crystal & space group & system & theory & remark & result & experiment \\
\hline
Mn$_3$Ir$_5$ & Cmmm & - & r2SCAN + SOC & - & magnetocrystalline anisotropy constant 4.22 MJ/m³; magnetocrystalline anisotropy energy 0.97 meV per magnetic atom; μ₀H_a 48 T; magnetic hardness parameter κ 10.49; theoretical (BH)_max 10 kJ/m³; spin-only magnetisation 0.22 T & - \\
VNi$_2$Ga & P4/mmm & - & PBEsol & - & θ$_D$^el 444.7 K & - \\
titanium tin carbide MAX phase & P6$_3$/mmc & - & PBEsol + SOC & - & plasma energy ħω_p 4.5 eV; root-mean-square Fermi velocity 0.51 ×10⁶ m/s; total DOS at the Fermi level (both spins) 0.43 per eV per atom; total e–ph coupling constant 0.24; transport e-ph coupling strength (λ$_{tr}$) 0.27; median phonon energy weighted by α_tr²F(ω)/ω 30 meV & - \\
Cr4GeSe8 & F-43m & neutral Se-on-Cr antisite, 26-atom cell & r2SCAN+rVV10 & - & electronic DOS in a window of about ±0.4 eV centered on the Fermi energy 0.146 states/eV per atom; spin polarisation of the electronic states near the Fermi level 19.12 %; net magnetic moment of the simulation cell (spin only) 20.2 μB; highest spin magnetic moment among all atomic sites 2.991 μB & - \\
NiV$_2$S$_4$ & C2/m & - & r2SCAN + SOC & - & spin-only magnetisation 0.21 T & - \\
VCrMnGe & F-43m & - & WC & doubtful: differences from other cells or methods may come from unequal k-meshes, smearings or other settings & spin polarisation of the electronic states near the Fermi level -62.67 %; highest spin magnetic moment among all atomic sites 1.228 μB; magnetocrystalline anisotropy per atom (positive favours an easy axis over an easy plane) 0.000 meV atom⁻¹; E$_{MCA}$/V (easy axis positive) 0.000 MJ/m³ & - \\
Zr$_2$WO$_4$(PO$_4$)$_2$ (zirconium tungstate phosphate) & Pbcn & Cl$_\text{O}$, defect on 8d at 0.15, 0.04, 0.93, under the growth conditions where it forms most easily & r2SCAN with HSE06 band edges & - & ΔH$_f$ (E$_F$ = E$_{VBM}$ + E$_g$/2) 1.21 eV & - \\
ScGaAl$_2$O$_6$ & R3m & - & N12 & - & conduction-band effective mass 0.49 m₀ & - \\
HgBeS$_2$ & I-42d & S$_\text{Hg}$ & r2SCAN with HSE06 band edges & - & free-to-bound emission linewidth at room temperature (hole capture in charge state -1) 0.53 eV & - \\
In$_2$Te$_5$ (diindium pentatelluride) & I4/m & (001) plane strained biaxially by -4.5% & r2SCAN & - & minimum optical phonon frequency ω$_{min}$ at the Γ point (imaginary modes negative) 43.57 cm-1; one-third of the trace of the high-frequency dielectric tensor 13.63; direction-averaged n(0) 3.691 & - \\
ordered Ag$_2$CdSn$_{0.5}$Ge$_{0.5}$S$_4$ & Pm & P = 4.5 GPa & HSE06 & - & calculated energy band gap 1.74 eV & - \\
Ba$_2$Co$_2$As$_2$N & P-1 & - & r2SCAN & - & Co–N nearest-neighbor distance 1.77 angstrom; Co–As nearest-neighbor distance 2.36 angstrom; Ba–N nearest-neighbor distance 2.85 angstrom & - \\
Zr2Mn3Ir & R-3m & - & r2SCAN & - & magnetisation μ$_{0M}$ 0.29 T; spin polarization ratio at the Fermi level 15 % & - \\
CmOAt & P4/nmm & - & r2SCAN+rVV10 & - & electron mass m* in the basal (ab) plane 1.6 m₀; electron effective mass along [001] 13 m₀ & - \\
Fm-3m YH2(111) on R-3m MgCN2(01-12) & - & - & r2SCAN+rVV10 & - & shortest nearest-neighbor distance across the interface 1.94 angstrom; interfacial dipole energy 0.31 eV & - \\
GeO (germanium(II) oxide) & Pca2$_1$ & Mg$_\text{Ge}$ & r2SCAN+rVV10 with HSE06 band edges & - & zero-phonon energy for hole capture at a centre of charge -1 1.87 eV; lattice reorganization energy λ (h⁺ capture, initial q = -1) 0.50 eV; ⟨ħω⟩ (h⁺ capture, initial q = -1) 46 meV; lower-bound Huang-Rhys factor for capture of a hole by the defect with charge -1 10.8; classical barrier ΔE$_b$ for non-radiative hole capture in the -1 charge state 0.96 eV; peak photon energy emitted if hole capture by the -1 charge state is radiative 1.38 eV & - \\
orthorhombic barium silicide & - & +0.5% [001] uniaxial strain & PBEsol & - & minimum optical phonon frequency ω$_{min}$ at the Γ point (imaginary modes negative) 54.33 cm-1 & - \\
C12H28Cl2CuN4O10 & P-1 & - & r2SCAN+rVV10 & - & electric field gradient (EFG) V$_{zz}$ at copper nuclei -0.56 ×10²¹ V/m²; EFG asymmetry (Cu) 0.91; unsigned quadrupole coupling constant (QCC) of Cu 3.00 MHz; highest ν$_{NQR}$(Cu) 1.70 MHz; electric field gradient (EFG) V$_{zz}$ at chlorine nuclei 0.52 ×10²¹ V/m²; EFG asymmetry (Cl) 0.41 & - \\
KFeNp$_2$S$_4$ & Cmcm & - & r2SCAN & - & n-type DOS effective mass 1.4 m₀; effective density of states in the conduction band at room temperature 4e+19 cm⁻³; E(next same-spin CB) − E(lowest CB) 0.00 eV; m$_h$* 6.5 m₀; density of states effective mass of holes 6.2 m₀; effective density of states at the valence band edge at room temperature 3.9e+20 cm⁻³ & - \\
cubic trimagnesium dinitride & - & Co$_\text{Mg}$, sublattice concentration 1/24 & HSE06 & - & calculated max. energy gap near E$_F$ 2.385 eV; calculated energy gap between occupied and unoccupied states 2.385 eV; net magnetic moment of the simulation cell (spin only) 3 μB; highest spin magnetic moment among all atomic sites 2.504 μB & undoped Mg3N2 (Ia-3): band gap = 2.8 eV \\
TiZnGa & P6$_3$/mmc & - & r2SCAN+D3(BJ)-ATM & - & volume per atom 14.9 Å³/atom & - \\
ReTiSe4 & Cmmm & - & PET-MAD-S 1.6 (machine-learned potential) & - & E$_{form}$ -0.53 eV atom⁻¹ & - \\
ZnS (zinc(II) sulfide) & P6$_3$mc & - & r2SCAN + SOC & - & VB spin splitting 0.00 meV; conduction band spin-splitting energy 0.00 meV & - \\
AlGaN (Al content 12.5%)/In$_{0.125}$Al$_{0.3125}$Ga$_{0.5625}$N heterojunction, (0001) orientation, at the in-plane lattice constant of GaN & - & - & HSE06 + SOC & this method failed a lab check: barrier for holes & valence band offset E$_v$(Al$_{0.125}$Ga$_{0.875}$N) − E$_v$(In$_{0.125}$Al$_{0.3125}$Ga$_{0.5625}$N) -0.0844 eV & - \\